| formula | space group | case | theory | result | measured |
|---|---|---|---|---|---|
| Mn2SbBr | R-3m | - | r2SCAN+rVV10 | density-of-states mass of the electrons 0.83 mₑ; electron mass in the lightest direction 0.39 mₑ; electron mass in the heaviest direction 0.43 mₑ; electrons' distance to the next band at their edge 0.59 eV; density-of-states mass of the holes 2.14 mₑ; hole mass in the lightest direction 0.63 mₑ | - |
| LiF | Fm-3m | at 3 GPa | GW (G₀W₀@PBE) | theoretical band gap 14.22 eV | LiF (Fm-3m) at ambient pressure: band gap = 14.2 eV |
| TiNbN2 | P-6m2 | - | AM05 | density of states within about 0.2 eV of the Fermi level 0.607 states/eV per atom; mean Fermi velocity 2.452 10⁵ m/s | - |
| Sr2ClF3 | P-3m1 | - | r2SCAN | volume 17.5 Å³/atom | - |
| UVN3 | Pnma | - | PBE | formation energy -1.12 eV/atom | - |
| antifluorite Na2S | Fm-3m | - | r2SCAN | shear modulus 20 GPa; Young's modulus 49 GPa | - |
| Hf2Sn2Se3S5 | Cm | sheet, 2-layer stack | MACE-MPA-0+D3(BJ) (machine-learned potential) | cleavage energy 0.42 J/m2 | - |
| KAuSn | P63/mmc | - | r2SCAN | density 6.07 g/cm³; cohesive energy 2.76 eV/atom; states at Fermi level 0.81 per eV per atom | - |
| Eu2PI | R-3m | - | r2SCAN | density 6.01 g/cm³; energy above competing phases -68 meV/atom; cohesive energy 3.91 eV/atom; states at Fermi level 0.37 per eV per atom | - |
| δ′-NbN | P63/mmc | (0001) in-plane biaxial strain of -1% | PBEsol | lowest optical phonon at the zone centre (negative if imaginary) 186.9 cm⁻¹; resistivity from phonons at 300 K (in the basal plane) 15.79 μΩ cm; resistivity from phonons at 300 K (along c) 12.94 μΩ cm; electron-phonon coupling constant λ 0.176; electrons' mean free path at 300 K 16.32 nm | unstrained NbN (phase not stated): resistivity = 60 μΩ cm (300 K, nitrided powder), resistivity = 78 μΩ cm, electron–phonon coupling constant = 0.95 (femtosecond pump-probe reflectivity) |
| BaPt4Ge12 | Im-3 | - | r2SCAN | theoretical band gap 0.00 eV | band gap = 0 eV (a metal, no gap) |
| beta-Sn | I41/amd | (001) in-plane biaxial strain of -1% | PBEsol | strain normal to the (001) plane 0.611 % | - |